According to r2SCAN, Sr8Ga3N8 (C2/m) has an energy above the convex hull of 40 meV/atom, an atomisation energy per atom of 3.98 eV atom⁻¹, a density of states at the Fermi level of 0.08 per eV per atom, a bare electronic specific heat coefficient γ of 3.6 mJ/(mol K²) and a volumetric mass density of 4.58 g/cm³. At the PBEsol+DMFT level, RhCo6Pt (P-6m2) shows a Sommerfeld coefficient γ of 117.60 mJ/(mol K²). At the r2SCAN level, YbTcIrSi2 (I-4m2) shows an energy above the convex hull of 0.0 meV/atom, an atomisation energy per atom of 5.83 eV atom⁻¹, a density of states at the Fermi level of 1.06 per eV per atom, a bare electronic specific heat coefficient γ of 12.45 mJ/(mol K²), a volumetric mass density of 10.26 g/cm³ and a formation energy with SOC of -0.881 eV atom⁻¹. According to r2SCAN+rVV10, amorphous BN:H (57 at.% B, 31 at.% N and 12 at.% H, 2.640 g/cm3) (remark: a learned potential made the glass) has a S_vib at T = 300 K of 0.672 k_B per atom and a zero-point energy of 159 meV/atom. According to r2SCAN, SrMg4Ga2 (Cmmm) has an energy above the convex hull of 7 meV/atom, an atomisation energy per atom of 2.32 eV atom⁻¹, a density of states at the Fermi level of 0.40 per eV per atom, a bare electronic specific heat coefficient γ of 6.58 mJ/(mol K²) and a volumetric mass density of 3.24 g/cm³. At the PBEsol+DMFT level, RuIr8 (I4/mmm) (-3% uniaxial strain along [100]) shows a Sommerfeld coefficient γ of 18.468 mJ/(mol K²). At the PET-MAD, harmonic, at constant volume, on a structure that the potential relaxed and DFT didn't level, TaSi (P213) shows a MLIP harmonic CV(298 K) of 44.6 J/(mol K). At the r2SCAN+rVV10 level, AuGeTe4 (C2/m) shows an energy above the convex hull of 48 meV/atom, an atomisation energy per atom of 2.99 eV atom⁻¹, a density of states at the Fermi level of 0.48 per eV per atom, a bare electronic specific heat coefficient γ of 6.78 mJ/(mol K²), a volumetric mass density of 8.16 g/cm³ and a formation energy with SOC of -0.013 eV atom⁻¹. According to r2SCAN, Pd2Au5In4 (P2/m) has an energy above the convex hull of 59 meV/atom, an atomisation energy per atom of 3.44 eV atom⁻¹, a density of states at the Fermi level of 0.22 per eV per atom, a bare electronic specific heat coefficient γ of 5.6 mJ/(mol K²), a volumetric mass density of 13.35 g/cm³ and a formation energy with SOC of -0.264 eV atom⁻¹. According to r2SCAN+rVV10, amorphous La31.1Ba7.4Hf2.5O59 (remark: a learned potential made the glass) has a S_vib at T = 300 K of 3.39 k_B per atom and a zero-point energy of 45.9 meV/atom. At the PBEsol+DMFT level, ThCr2Si2-type LaCo2Si2 (I4/mmm) shows a Sommerfeld coefficient γ of 8.995 mJ/(mol K²). At the r2SCAN+rVV10 level, SrMo2O5(SeO3)2 (P-1) shows a vibrational contribution to the entropy at 50 K of 29 J/(mol K), a vibrational contribution to the entropy at 100 K of 96 J/(mol K), a vibrational contribution to the entropy at 200 K of 227 J/(mol K), a vibrational contribution to the entropy at 298 K of 336 J/(mol K), a vibrational contribution to the entropy at 600 K of 570 J/(mol K) and a vibrational contribution to the entropy at 1000 K of 760 J/(mol K). According to r2SCAN, TiNbGaC (P63mc) has an energy above the convex hull of 0.0 meV/atom, an atomisation energy per atom of 6.15 eV atom⁻¹, a density of states at the Fermi level of 0.28 per eV per atom, a bare electronic specific heat coefficient γ of 2.64 mJ/(mol K²) and a volumetric mass density of 6.61 g/cm³. According to harmonic phonons (r2SCAN, with PBEsol+U's Born charges), β-manganese dioxide (MnO2) has a r²SCAN minimum phonon frequency (negative if imaginary, otherwise set to 0) of 0 cm⁻¹, a maximum phonon energy ħω_max (r²SCAN) of 804 cm⁻¹, a mean phonon wavenumber at the r²SCAN level of 441 cm⁻¹, a ratio of upper to lower edge energy of the lowest-energy phonon gap with the r2SCAN meta-GGA (taken as 1 if gapless) of 1.08, a zero-point energy EZP from r2SCAN phonons of 82.0 meV/atom and a r2SCAN vibrational entropy at 298 K of 39.6 J/(mol K). When MnO2 (P42/mnm) is measured, the standard entropy is 53.1 J/(mol K) (298.15 K, evaluated compilation). At the PBEsol+DMFT level, Ni3Au4 (I4/mmm) (+1.2% uniaxial strain along [100]) shows a Sommerfeld coefficient γ of 34.538 mJ/(mol K²). According to r2SCAN, MnPd3Pt4 (I4/mmm) has an energy above the convex hull of 7 meV/atom, an atomisation energy per atom of 5.05 eV atom⁻¹, a density of states at the Fermi level of 0.97 per eV per atom, a bare electronic specific heat coefficient γ of 18.24 mJ/(mol K²), a volumetric mass density of 15.97 g/cm³ and a formation energy with SOC of -0.256 eV atom⁻¹. According to PET-OMAD-S (machine-learned potential), HfPb2GeO8 (Cmm2) has a frequency of the lowest Γ-point optical mode (negative values denote imaginary frequencies) of 66.84 cm⁻¹, an isotropically averaged linear thermal expansion coefficient (TEC) at 300 K of 4.852 ppm/K, a Grüneisen parameter at 300 K of 0.924, a heat capacity at constant pressure (300 K) of 237.7 J/(mol K) and a S(298.15 K) of 259.1 J/(mol K). At the r2SCAN+rVV10 level, InSnBi2 (P4/mmm) shows an energy above the convex hull of 161 meV/atom, an atomisation energy per atom of 2.66 eV atom⁻¹, a density of states at the Fermi level of 0.54 per eV per atom, a bare electronic specific heat coefficient γ of 5.12 mJ/(mol K²), a volumetric mass density of 9.46 g/cm³ and a formation energy with SOC of 0.136 eV atom⁻¹. According to r2SCAN+rVV10, YSb2 (C2/m) has an energy above the convex hull of 48 meV/atom, an atomisation energy per atom of 4.20 eV atom⁻¹, a density of states at the Fermi level of 0.27 per eV per atom, a bare electronic specific heat coefficient γ of 1.92 mJ/(mol K²), a volumetric mass density of 6.68 g/cm³ and a formation energy with SOC of -0.892 eV atom⁻¹. According to PBEsol+DMFT, NiB (Cmcm) has a Sommerfeld coefficient γ of 1.440 mJ/(mol K²). At the r2SCAN level, Cu3ScS3 (R-3) shows a heat capacity Cv at 50 K of 50.4 J/(mol K), a heat capacity Cv at 100 K of 102.9 J/(mol K), a heat capacity Cv at 200 K of 147.7 J/(mol K), a heat capacity Cv at 298 K of 161.0 J/(mol K), a heat capacity Cv at 600 K of 170.8 J/(mol K) and a heat capacity Cv at 1000 K of 173.6 J/(mol K). At the PBEsol+DMFT level, Ti5S4 (I4/m) shows a Sommerfeld coefficient γ of 21.087 mJ/(mol K²). According to r2SCAN+rVV10, YCoBr (P-3m1) has an energy above the convex hull of 0.0 meV/atom, an atomisation energy per atom of 4.71 eV atom⁻¹, a density of states at the Fermi level of 0.27 per eV per atom, a bare electronic specific heat coefficient γ of 1.89 mJ/(mol K²) and a volumetric mass density of 5.33 g/cm³. According to r2SCAN, Y2Mg2In (R-3m) has an energy above the convex hull of 87 meV/atom, an atomisation energy per atom of 3.08 eV atom⁻¹, a density of states at the Fermi level of 0.93 per eV per atom, a bare electronic specific heat coefficient γ of 10.95 mJ/(mol K²) and a volumetric mass density of 4.22 g/cm³.